First-principles data

Hf4PdPt3Ge4 (space group P-43m)
functional: r2SCAN
remark: without LO-TO splitting
top optical phonon: 212 cm-1

tetragonal SnNi5Ge (space group P4/mmm)
functional: r2SCAN
states at the Fermi level per eV per atom of its element (Ni 3d): 0.19
states at the Fermi level per eV per atom of its element (Sn 5s): 0.036
states at the Fermi level per eV per atom of its element (Sn 5p): 0.17
states at the Fermi level per eV per atom of its element (Ge 4s): 0.011
states at the Fermi level per eV per atom of its element (Ge 4p): 0.11

Ba2SnTe5 (space group Pnma)
functional: HSE06
computed least direct gap: 0.20 eV
computed band gap with spin-orbit coupling: 0.19 eV
computed least direct gap with spin-orbit coupling: 0.19 eV

CaGeTe2 (space group P4/mmm)
functional: r2SCAN+rVV10
energy above hull: 82 meV/atom
cohesive energy: 3.74 eV/atom
density: 5.20 g/cm³
formation energy with spin-orbit coupling: -0.908 eV/atom

monoclinic ScSb3S3Te3 (space group Pm)
functional: rev-vdW-DF2
energy of formation: -0.57 eV/atom

monoclinic AuTa5 (space group C2/m)
functional: PET-MAD-S 1.6 (machine-learned potential)
bulk modulus: 167 GPa

P63cm YInO3(10-10) on P42/mnm TiO2(110)
functional: r2SCAN+rVV10 with HSE06 band edges
valence offset (film less substrate): -0.0727 eV
conduction offset (film less substrate): 0.127 eV

cubic Sn3PbTe4 (space group Pm-3m)
functional: HSE06
remark: without spin-orbit coupling
computed band gap: 0.21 eV

CaLa2PdO6 (space group P21/c), electrons
functional: r2SCAN with spin–orbit coupling
Seebeck coefficient at 900 K (doping 1e+18 per cm³): -837 μV/K
Seebeck coefficient at 900 K (doping 1e+19 per cm³): -639 μV/K
Seebeck coefficient at 900 K (doping 1e+20 per cm³): -440 μV/K
Seebeck coefficient at 900 K (doping 1e+21 per cm³): -243 μV/K

Ti8GeSi7 (space group P-1), (01-1) surface, ending in Ti over Si and, on the other side, ending in TiSi over TiGe
functional: r2SCAN
mean surface energy: 2.09 J/m²
mean tensile surface stress averaged over directions: 1.2 N/m

Y5Sc4 (space group I4/mmm)
functional: r2SCAN
plasma frequency: 2.02 eV
rms Fermi velocity: 2.00 ×10⁵ m/s
resistivity times mean free path: 26.0 ×10⁻¹⁶ Ω m²
lowest plasma frequency: 1.85 eV
highest plasma frequency: 2.32 eV
resistivity times mean free path along best axis: 19.0 ×10⁻¹⁶ Ω m²

tetragonal PtZr5 (space group P4/mmm)
functional: r2SCAN
width of hyperbolic range: 0.00 eV
mean interband ε2 from 800 to 2500 nm: 47

triclinic CrH16C8O2Br2 (001) surface (space group P-1), terminated by half a plane of H over half a plane of H and C, from the bulk band edges
functional: HSE06
surface electron affinity: 0.58 eV

CaLaFe2O6 (space group Pmn21)
functional: r2SCAN
volume: 11.4 Å³/atom
measured: CaLaFe2O6 (P-1): volume = 12.11 Å³/atom (diffraction)

BaZnGeSe4 (space group Ama2), (110) surface, ending in 2 Se over BaZnGe
functional: r2SCAN+rVV10
outer atoms move out from slab middle (Se): 0.05 Å

hexagonal Ga3PdSr2 (space group P-6m2)
functional: SevenNet-0 (machine-learned potential)
elastic constant C44: 10.02 GPa
Poisson's ratio (Hill average): 0.376
longitudinal speed of sound in a polycrystal: 3.143 km/s
transverse speed of sound in a polycrystal: 1.403 km/s
elastic Debye temperature: 159.7 K

MnNi14Ge (space group P4/mmm)
functional: r2SCAN
states at the Fermi level per eV per atom of its element (Mn 3d): 0.32
states at the Fermi level per eV per atom of its element (Ni 3d): 1.18
states at the Fermi level per eV per atom of its element (Ge 4s): 0.059
states at the Fermi level per eV per atom of its element (Ge 4p): 0.27

Ba2Ag4O3 (space group Cmcm)
functional: r2SCAN
energy of formation: -1.32 eV/atom

orthorhombic Pt3NiY4 (space group Pmm2)
functional: r2SCAN
field gradient Vzz (Ni): -2.95 ×10²¹ V/m²
field gradient's asymmetry (Ni): 0.58
quadrupole coupling size (Ni): 11.5 MHz
highest NQR line (Ni): 6.09 MHz

monoclinic Cu2Sc2S2TeSe (space group Cm)
functional: HSE06
computed band gap: 1.20 eV

orthorhombic In2Ca3As4 (space group Pnnm), vacant As site, site 4g at 0.26 0.57 0
functional: r2SCAN+rVV10 with HSE06 band edges
zero phonon line (electron capture at charge +1): 0.50 eV
relaxation energy (electron capture at charge +1): 0.34 eV
mean phonon energy (electron capture at charge +1): 17 meV
lower bound on the Huang Rhys factor (electron capture at charge +1): 20.3
classical barrier to nonradiative capture (electron capture at charge +1): 0.02 eV

monoclinic PrKP4O12 (space group P21)
functional: r2SCAN
remark: signs depend on the cell's orientation
piezoelectric strain coefficient (d14): -3.8 pC/N
piezoelectric strain coefficient (d16): 0.6 pC/N
piezoelectric strain coefficient (d21): -1.9 pC/N
piezoelectric strain coefficient (d22): -4.4 pC/N
piezoelectric strain coefficient (d23): 2.3 pC/N
piezoelectric strain coefficient (d25): -3.5 pC/N

ZrRh2IrB (space group P4/mmm)
functional: r2SCAN
mean Bader charge (Zr): 1.90 e
mean Bader charge (Rh): -0.52 e
mean Bader charge (Ir): -0.90 e
mean Bader charge (B): 0.04 e

W3Mo2Cr (space group Cmmm)
functional: r2SCAN
mean Bader charge (W): -0.11 e
mean Bader charge (Mo): 0.02 e
mean Bader charge (Cr): 0.31 e

orthorhombic KGe3As3 (space group Pnma), at 600 K
functional: r2SCAN+rVV10
lattice thermal conductivity (a): 0.66 W/(m K)
lattice thermal conductivity (b): 2.6 W/(m K)
lattice thermal conductivity (c): 0.27 W/(m K)

trigonal Ba3Si6O12N2 (space group P-3), at 600 K
functional: r2SCAN
frequency below which heat is carried in 100 nm grains (50%): 106 cm-1
frequency below which heat is carried in 100 nm grains (90%): 614 cm-1

rhombohedral Au3Pd3Te8 (space group R-3m)
functional: r2SCAN+rVV10
energy of formation: -0.16 eV/atom

K2Cd2SnTe4 (space group C2/m)
functional: r2SCAN+rVV10
nearest neighbours (Cd–Te): 2.75 Å
nearest neighbours (Sn–Te): 3.20 Å
nearest neighbours (K–Te): 3.60 Å

cubic MgO (space group Fm-3m), diffusion of interstitial H, rock-salt, 1- charge state
functional: r2SCAN
migration barrier (in all three dimensions): 0.92 eV

monoclinic ZrO2 (space group P21/c), O interstitial
functional: PBE0
metastable transition level above valence band (+2/+1): 1.39 eV
metastable transition level above valence band (+1/0): 1.32 eV
metastable transition level above valence band (0/-1): 3.31 eV
metastable transition level above valence band (-1/-2): 2.42 eV

monoclinic TiS3 (space group P21/m), vacant S site, site 2e at 0.62 0.25 0.83, in the growth that favours it most
functional: r2SCAN+rVV10 with HSE06 band edges
formation energy with Fermi level in mid gap: 0.23 eV

monoclinic NbTa2Ti3C6 (space group C2/m)
functional: r2SCAN
electrons per atom (filled shells, Ti 3d): 2.7
band centre from the Fermi level (filled shells, Ti 3d): -3.74 eV
electrons per atom (filled shells, Ta 5d): 3.7
electrons per atom (filled shells, Nb 4d): 3.9
electrons per atom (filled shells, C 2p): 3.4
band centre from the Fermi level (filled shells, C 2p): -4.12 eV